DFT results

r2SCAN with independent particles and G0W0's gap, where absorption reaches 1 per μm predicts that cubic BaF₂ (Fm3̄m) (structure relaxed at the r²SCAN level) (remark: by direct transitions alone, 0.12 eV above the indirect gap) has a calculated optical (excitonic) gap of 10.57 eV. Experiment gives it a band gap of 10.6 eV (probably a direct gap, at 298 K, by two-photon absorption).